* SnV2Br6 in C2/m: r²SCAN+U+rVV10 monolayer ionization energy 5.88 eV, χ (monolayer) 3.29 eV, vertical distance between the top and bottom atoms of a layer 3.32 angstrom, center-to-center distance between adjacent layers in the bulk 6.32 angstrom, d_min (interlayer, atom to atom) 3.68 angstrom
* orthorhombic TlYZnS3 (010) in Cmcm: HSE06, with the vacuum from r²SCAN+rVV10 HSE06 E_vac − E_VBM at the most stable surface 4.99 eV
* orthorhombic ordered CaCd0.5Zn0.5Se2 in Fmm2: r²SCAN50 median photon energy hν for optical transitions 8.854 eV
* tetragonal Zn2VO(PO4)2 in I4cm: r²SCAN+U energy above the hull (EAH) 5 meV per atom, density ρ 3.58 g cm⁻³
* chalcostibite CuSbS2 in Pnma, -3.6% uniaxial deformation along [010]: DFT-r2SCAN volume 20.6 Å^3/atom [experiment: unstrained CuSbS2 (Pnma): volume 20.69 Å³/atom (diffraction)]
* La2ZnO4 in Pnma, holes: r²SCAN with spin–orbit coupling Seebeck coefficient S at T = 600 K and doping concentration 1e+18 cm⁻³ 780 μV/K, Seebeck coefficient S at T = 600 K and doping concentration 1e+19 cm⁻³ 582 μV/K, Seebeck coefficient S at T = 600 K and doping concentration 1e+20 cm⁻³ 384 μV/K, Seebeck coefficient S at T = 600 K and doping concentration 1e+21 cm⁻³ 191 μV/K
* monoclinic Sc4GeTe4 in C2/m: r²SCAN+rVV10 formation energy -1.34 eV/atom
* a-Ta2O5-SiO2 (48.5 mol% SiO2, balance Ta2O5): r²SCAN with HSE06's shift (remark: a learned potential made the glass) calculated Tauc-plot optical bandgap 4.925 eV, n at 633 nm 1.878
* AlB2-type ScB2: DFT-HSE06 DOS near EF (about ±0.2 eV) 0.225 states/eV per atom, ⟨vF⟩ 7.271 10⁵ m/s
* orthorhombic NaTeF5 in Pnma: r²SCAN shifted to the HSE06 gap E_onset (direct absorption, α = 1/μm) 7.12 eV, calculated optical absorption onset relative to Eg 0.21 eV, E_onset (direct absorption, α = 10/μm) 7.20 eV, linear absorption coefficient (direct transitions, 589 nm) 0.00 per μm, theoretical maximum power conversion efficiency of a 0.5 μm thick solar cell from direct absorption 0.0 %
* hexagonal Nb2IrAl3 in P63/mmc: DFT-r2SCAN formation energy -0.70 eV/atom
* tetragonal Fr2AsOF5 in I4mm, at p = 3 GPa: DFT-r2SCAN (remark: doubtful) orientationally averaged effective hole mass (harmonic average) 2.014 m₀
* rhombohedral TlGdTe2 (10-14) in R-3m, top layer Te, then TlGd: r²SCAN+rVV10 vertical relaxation of surface tellurium (negative towards the centre of the slab) 0.04 angstrom
* orthorhombic Ca3Hg in Pnma: DFT-r2SCAN first-neighbor distance r(Ca–Hg) 3.12 angstrom
* cubic TaRuIrZn in F-43m: DFT-r2SCAN wavelength of the reflectance dip 480 nm, R at the reflectance dip 45 %
* cubic CdY3N in Pm-3m: HSEsol VRH Poisson's ratio 0.194, polycrystalline longitudinal sound velocity 5.586 km/s, vt (polycrystal) 3.443 km/s, θD^el 404.4 K
* P63/mmc MnAs(10-10) on Fm-3m Mg2Si(111): r²SCAN+rVV10 (remark: this method failed a lab check: work of separation) interfacial work of separation 0.91 J/m^2
* tetragonal La2GaNiB2N2 in P-4m2: DFT (LDA) formation energy -1.09 eV/atom
* triclinic Cr2Ti3V(PO4)6 in P1: r²SCAN+U mean Bader charge on chromium atoms 1.59 e, mean Bader charge on titanium atoms 2.38 e, mean Bader charge on vanadium atoms 2.08 e, mean Bader charge on phosphorus atoms 3.91 e, mean Bader charge on oxygen atoms -1.49 e
* tetragonal TaO(PO4) in P4/n: DFT-r2SCAN phonon cut-off frequency ν_max 1251 1/cm, highest zone-centre LO frequency 1238 1/cm, average phonon frequency 491 1/cm, Debye temp. (from avg. phonon frequency) 942 K, largest phonon band gap 66 1/cm, zero-point vibrational energy 91.3 meV per atom
* orthorhombic Cu3TaSe2S2 in Cmm2, 600 K: DFT-r2SCAN κ_lat 2.4 W/(m K), isotopically pure lattice thermal conductivity 2.4 W/(m K), κL at 100 nm grain size 1.6 W/(m K), thermal diffusivity due to phonons 1.3 mm²/s, constant-volume volumetric heat capacity ρc_v 1.87 MJ/(m³ K), anharmonic phonon linewidth as a percentage of phonon frequency (weighted by heat capacity) 5.9
* hexagonal ZnTe in P63mc, Zn_{Te} center, Wyckoff position 2b at (1/3, 2/3, 0.22), growth conditions that minimize the defect formation energy: r²SCAN+rVV10 with HSE06 band edges defect formation energy at mid-gap 2.53 eV
* triclinic GaSe2 in P1, ε = +2.4% along [100], all other strain components zero: SCAN (remark: doubtful) orientationally averaged effective hole mass (harmonic average) 1.396 m₀
* monoclinic La4CS3 in P2/c: DFT-r2SCAN spectral reflectance R(λ) at 450 nm 18 %, spectral reflectance R(λ) at 550 nm 18 %, spectral reflectance R(λ) at 633 nm 18 %, spectral reflectance R(λ) at 650 nm 18 %
* Ba6Sb2PCl3 in C2/m: r²SCAN+rVV10 first-neighbor distance r(Ba–P) 3.18 angstrom, first-neighbor distance r(Ba–Cl) 3.34 angstrom, first-neighbor distance r(Ba–Sb) 3.38 angstrom
* Sr2YRuO6 in P21/c: DFT-r2SCAN linear thermal expansion coefficient αa at 300 K 14.5 ×10⁻⁶ K⁻¹, b-axis CTE at 300 K -0.5 ×10⁻⁶ K⁻¹, axial thermal expansivity αc at 300 K 13.5 ×10⁻⁶ K⁻¹
* orthorhombic CuHfTiS4 in Imma: DFT-r2SCAN Pugh's ductility index (B/G) 2.32, longitudinal elastic wave velocity (vl) 5.19 km/s, shear sound velocity 2.72 km/s, average elastic wave velocity vm 3.04 km/s, Debye temperature (ΘD) 340 K, glass limit of κ_lat 0.83 W/(m K)
* cubic ScAgAuAl in F-43m: DFT-r2SCAN DOS(EF) 0.37 per eV per atom
* tetragonal SrCe(AsO4)2 in I-4: DFT-r2SCAN number of electrons in occupied 4p states per As atom 1.1, occupied As 4p band center relative to the valence band maximum -4.41 eV, number of electrons in occupied 2p states per O atom 4.9, occupied O 2p band center relative to the valence band maximum -1.99 eV
* triclinic Au3HSe2O8 in P-1: DFT-r2SCAN K0 17 GPa
* hexagonal Tm5Si3C in P63/mcm: DFT-r2SCAN density ρ 8.33 g cm⁻³
* triclinic Tl2PbCuF6 in P-1: DFT-r2SCAN E(VB) − E(VB−1) in the spin channel of the valence-band maximum 0.58 eV